## magnesium iridium silicide MgIr3Si7 (R-3c, no. 167)
r2SCAN results
volume: 15 Å³ per atom
experimental value: volume = 14.82 Å³/atom (294 K, diffraction)

## PtTiF7 (P2/c)
r2SCAN+rVV10 results
volume: 13 Å³ per atom

## CdHfN2 (R-3m)
HSE06 results
volume: 13 Å³ per atom

## W(PO4)F (C2/c, no. 15)
r2SCAN+U results
volume: 13 Å³ per atom

## Sn2Ge3C (Cm)
vdW-DF3-opt2 results
volume: 22 Å³ per atom

## perovskite praseodymium orthogallate
r2SCAN results
volume: 12 Å³ per atom

## AuSbSe (Pm, no. 6)
r2SCAN results
volume: 24 Å³ per atom

## mercury gallium oxide HgGa2O4 (Fd-3m, no. 227)
HSEsol results
volume: 11 Å³ per atom

## hafnium iron arsenide Hf2FeAs2 (P6_3/mmc, no. 194)
r2SCAN results
volume: 17 Å³ per atom

## ScGaN2 (R-3m), +0.8% uniaxial strain along [11-20]
optB86b-vdW results
volume: 10 Å³ per atom

## lithium radium yttrium oxide LiRaYO3 (Cmcm, no. 63)
r2SCAN results
volume: 15 Å³ per atom

## Mg-Rh-Cu compound Mg5RhCu (P4/mmm, no. 123)
AM05 results
volume: 19 Å³ per atom

## aluminum titanium oxide Al2Ti2O7 (C2/c, no. 15)
rigid-ion Morse (force field) results
volume: 12 Å³ per atom

## Nb3Mo4Cr (P4/mmm)
r2SCAN results
volume: 16 Å³ per atom

## fluorite-type LaH2 (Fm-3m)
r2SCAN+D4 results
volume: 15 Å³ per atom
experimental value: volume = 15.09 Å³/atom (diffraction)

## La-Y-Co compound LaY3Co2 (C2/m, no. 12)
r2SCAN results
volume: 26 Å³ per atom

## wurtzite indium monoantimonide (P6_3mc, no. 186)
r2SCAN+rVV10 results
volume: 35 Å³ per atom
experimental value: InSb (F-43m): volume = 33.98 Å³/atom (diffraction)

## FeB2 (iron diboride) (P6/mmm, no. 191)
PET-OMat-S (machine-learned potential) results
volume: 7 Å³ per atom
experimental value: volume = 8.12 Å³/atom (diffraction)

## terbium zirconium nitride Tb6Zr6N11 (C2/m, no. 12)
r2SCAN results
volume: 14 Å³ per atom

## stannite copper cadmium tin sulphide (I-42m, no. 121)
r2SCAN results
volume: 21 Å³ per atom

## Sc4Se5S (Pm, no. 6)
PET-MAD-S 1.6 (machine-learned potential) results
volume: 24 Å³ per atom

## Al3B4N6As (R3m, no. 160), (0001)-plane biaxial strain: +1.6%
PET-MAD-S 1.6 (machine-learned potential) results
volume: 9 Å³ per atom

## L12 NbZn3 (Pm-3m, no. 221)
PBEsol results
volume: 15 Å³ per atom
experimental value: volume = 15.22 Å³/atom (diffraction)

## nickel manganese sulfide NiMnS4 (C2/m, no. 12)
r2SCAN+rVV10 results
volume: 17 Å³ per atom

## lanthanum silver telluride LaAg5Te4 (C2/m, no. 12)
r2SCAN-L results
volume: 29 Å³ per atom

## Y0.5Nb0.5B2 (P6/mmm, no. 191), random-alloy phase
r2SCAN results
volume: 10 Å³ per atom

## KLi2LaI6 (R3)
BLYP+D3(BJ) results
volume: 36 Å³ per atom

## ZrMo2B4 (Immm)
r2SCAN results
volume: 10 Å³ per atom

## strontium magnesium tin selenide SrMgSn2Se4 (Cmmm, no. 65), (100)-plane biaxial strain: -1.5%
r2SCAN results
volume: 26 Å³ per atom

## Mo-Ru compound MoRu (Pmma, no. 51)
r2SCAN results
volume: 15 Å³ per atom

## Mg2ScNbO6 (R3)
r2SCAN results
volume: 11 Å³ per atom

## Cd3Zn2S4Se (R3m, no. 160), -1% [11-20] uniaxial strain
Stillinger-Weber (force field) results
volume: 23 Å³ per atom